DFT results

We ran HSE06 on silver in an interstitial position (Ag_i) in InGaZnO4 glass (remark: this method missed its lab check; a learned potential made the glass) and found that its standard deviation over sites of the vertical level above valence band (charge +2 to +1) is 0.43 eV.
We ran PET-MAD-S 1.6 (machine-learned potential) on GaAgMgSe3 [Cm] and found that its shear modulus (Hill average) is 17.33 GPa, its Young's modulus (Hill average) is 46.65 GPa, its Poisson's ratio (Hill average) is 0.346, its longitudinal speed of sound in a polycrystal is 3.922 km/s, its transverse speed of sound in a polycrystal is 1.905 km/s and its elastic Debye temperature is 216.7 K.
We ran r2SCAN on ZnIrAc [P6_3/mmc] and found that its colour CIELAB (L*) is 81, its colour CIELAB (a*) is -4, its colour CIELAB (b*) is 4 and its colour CIELAB (C*) is 6.
When TiLaSbO6 [P-31c] is calculated with r2SCAN, the field gradient Vzz (O) is 6.01 ×10²¹ V/m², the field gradient's asymmetry (O) is 0.36, the quadrupole coupling size (O) is 3.72 MHz and the highest NQR line (O) is 1.09 MHz.
When S vacancy in tetragonal SiS2 [I-42d] is calculated with r2SCAN with HSE06 band edges, the unpaired electrons (charge +2) is 0.00, the unpaired electrons (charge 0) is 0.00, the unpaired electrons (charge -1) is 1 and the unpaired electrons (charge -2) is 0.00.
We ran r2SCAN shifted to the HSE06 gap + spin-orbit coupling on Ba2CePoO6 [R-3] and found that its onset of direct absorption at 1 per μm is 3.06 eV, its computed onset above band gap is 0.36 eV, its onset of direct absorption at 10 per μm is 3.22 eV, its direct absorption at 589 nm is 0.00 per μm and its efficiency of an ideal solar cell 0.5 μm thick by direct absorption is 4.3 %.
We ran r2SCAN on Al3AuTa2 [P6_3/mmc] and found that its permittivity at 633 nm (ε1) is 10 and its permittivity at 633 nm (ε2) is 22.
When L12 Cu3Ag [Pm-3m] is calculated with PBEsol, the elastic constant C44 is 77.33 GPa, the Poisson's ratio (Hill average) is 0.347, the longitudinal speed of sound in a polycrystal is 4.744 km/s, the transverse speed of sound in a polycrystal is 2.293 km/s and the elastic Debye temperature is 328.7 K.
When SnAg5 [P-62m] is calculated with PBEsol, the bulk modulus is 107 GPa.
We ran r2SCAN on AuAg4F5 [Immm] and found that its elastic constant (C11) is 71.8 GPa, its elastic constant (C12) is 86.5 GPa, its elastic constant (C13) is 35.1 GPa, its elastic constant (C22) is 137 GPa, its elastic constant (C23) is 57.9 GPa and its elastic constant (C33) is 131 GPa.
When CoLaGe3 [I4mm] is calculated with HSE06, the volume is 18.3 Å³ per atom. In experiments on it, the volume is 18.67 Å³/atom (diffraction).
When Co3U2Si [P6_3/mmc] is calculated with r2SCAN, the net moment is 0.00 μB per atom.
We ran r2SCAN shifted to the HSE06 gap on YbYGe2O7 [C2] and found that its refractive index at long wavelengths is 1.67, its electronic permittivity is 2.78, its refractive index at 589 nm is 1.68, its birefringence at long wavelengths is 0.028, its birefringence at 589 nm is 0.028 and its Abbe number is 84.
When ordered Zr0.5Ti0.5Si [P2_1/m] is calculated with r2SCAN, the states at the Fermi level per eV per atom of its element (Zr 4d) is 0.31, the states at the Fermi level per eV per atom of its element (Ti 3d) is 0.49 and the states at the Fermi level per eV per atom of its element (Si 3p) is 0.053.
When AlCu2Ni2Ca [Cmmm] is calculated with r2SCAN, the energy of formation is -0.27 eV per atom.
When MnKF4 [P2_1/c] is calculated with r2SCAN+U, the magnetisation is 0.55 T.
When CaPd2Al9 [I41/amd] is calculated with r2SCAN, the electrons per atom (filled shells, Pd 4d) is 9.3, the band centre from the Fermi level (filled shells, Pd 4d) is -4.71 eV, the electrons per atom (filled shells, Al 3p) is 2.3 and the band centre from the Fermi level (filled shells, Al 3p) is -4.21 eV.
We ran r2SCAN on Os-189 Moessbauer spectrometry of OsCr5 [P4/mmm] and found that its isomer shift against a source of ¹⁸⁹Ir (Os) is -0.84 mm/s.
When MoLiFr2Br6 [Fm-3m] is calculated with r2SCAN+U+rVV10, the highest NQR line (Mo) is 0.001 MHz, the field gradient Vzz (Br) is 27.0 ×10²¹ V/m², the field gradient's asymmetry (Br) is 0.00, the quadrupole coupling size (Br) is 202 MHz and the highest NQR line (Br) is 101 MHz.
We ran r2SCAN+rVV10 with HSE06 band edges on P on Se's site in Te2Se [P63mc] (in the growth that favours it most) and found that its formation energy with Fermi level in mid gap is 1.27 eV.
When Sn2Ni3Sc2 [R3m] is calculated with r2SCAN, the computed band gap is 0.00 eV.
We ran r2SCAN on ordered Rb0.5K1.5O3 [R-3c] and found that its volume is 19.9 Å³ per atom.
We ran v2-sregTM on C40 TiSi2 [P6_222] (+1% axial strain in the [1-100] direction) and found that its density of states within about 0.2 eV of the Fermi level is 0.394 states/eV per atom.
We ran r2SCAN on Zn2RhCa3 [Pnma] and found that its plasma frequency is 2.43 eV, its rms Fermi velocity is 3.25 ×10⁵ m/s, its resistivity times mean free path is 29.6 ×10⁻¹⁶ Ω m², its lowest plasma frequency is 1.75 eV, its highest plasma frequency is 3.32 eV and its resistivity times mean free path along best axis is 17.8 ×10⁻¹⁶ Ω m².
When Li2TlCeBr6 [R3] is calculated with r2SCAN+U, the volume is 30.6 Å³ per atom.
When AuMgCuO4 [Imma] is calculated with r2SCAN, the energy above hull is 93 meV/atom, the cohesive energy is 3.96 eV/atom, the density is 6.21 g/cm³ and the formation energy with spin-orbit coupling is -1.057 eV/atom.
When La4Cu2ZnMoO12 [C2/m] is calculated with r2SCAN shifted to the HSE06 gap, the refractive index at 589 nm (along a) is 1.99, the refractive index at 589 nm (perpendicular to the ab plane) is 2.05 and the refractive index at 589 nm (along b) is 2.06.
We ran r2SCAN+rVV10 on C18H32O22Y2 [P-1] and found that its electron density of states mass is 7.7 m_e, its effective density of conduction states at 300 K is 5.4e+20 per cm³, its distance to the next conduction band is 0.17 eV, its hole mass is 9.3 m_e, its hole density of states mass is 9.2 m_e and its effective density of valence states at 300 K is 7e+20 per cm³.
We ran r2SCAN on Au2Sr2Ba [P2_1/m] and found that its unscreened plasma energy of free electrons is 2.63 eV, its least unscreened plasma energy over polarisations is 2.23 eV, its lowest plasmon is 7.49 eV, its plasmonic quality −ε1/ε2 at 633 nm is 0.86, its sunlight absorbed by an opaque piece is 41 % and its daylight through a 10 nm film is 50 %.
We ran r2SCAN+rVV10 on YBiO [Cmcm] and found that its density is 7.62 g/cm³, its energy above competing phases is 171 meV/atom, its cohesive energy is 5.57 eV/atom and its states at Fermi level is 0.31 per eV per atom.
We ran r2SCAN on LaPdGe2Si [I4mm] and found that its computed band gap is 0.00 eV.
When a film of Pm-3m ScPt(110) on R-3m SrZrN2(10-14) is calculated with r2SCAN+rVV10, the shortest distance across is 2.11 Å and the interface dipole is 1.66 eV.